DFT results

Ni₂AuPb (Fm3̄m)
functional: LDA
remark: without LO-TO splitting
maximum zone-center phonon frequency (no LO-TO splitting): 184 1/cm

ZrPbO₄ (I4₁md)
functional: r²SCAN
remark: without LO-TO splitting
maximum zone-center phonon frequency (no LO-TO splitting): 730 1/cm

Mg₆SeTe₅ (R3)
functional: GGA-PBEsol
remark: without LO-TO splitting
maximum zone-center phonon frequency (no LO-TO splitting): 276 1/cm

MgPbSn2Te4 (P2/m), +1.5% biaxial strain in the (001) plane
functional: GGA-PBEsol
remark: without LO-TO splitting
maximum zone-center phonon frequency (no LO-TO splitting): 162 1/cm

CsSc₅S₈ (C2/m)
functional: r²SCAN
remark: without LO-TO splitting
maximum zone-center phonon frequency (no LO-TO splitting): 382 1/cm

perovskite potassium trifluoromagnesate (Pm3̄m)
functional: MS2
remark: without LO-TO splitting
maximum zone-center phonon frequency (no LO-TO splitting): 469 1/cm
experiment: highest zone-centre phonon 457 cm⁻¹ (at room temperature, by far-infrared reflectivity, on a single crystal)

monoclinic indium orthotantalate, +1% biaxial strain in the (001) plane, other dimensions held
functional: HSE
remark: without LO-TO splitting
maximum zone-center phonon frequency (no LO-TO splitting): 812 1/cm
experiment: unstrained InTaO4 (P2/c): highest zone-centre phonon 829 cm⁻¹ (powder, Raman scattering)

EuTaO4 (P2/c)
functional: r²SCAN
remark: without LO-TO splitting
maximum zone-center phonon frequency (no LO-TO splitting): 795 1/cm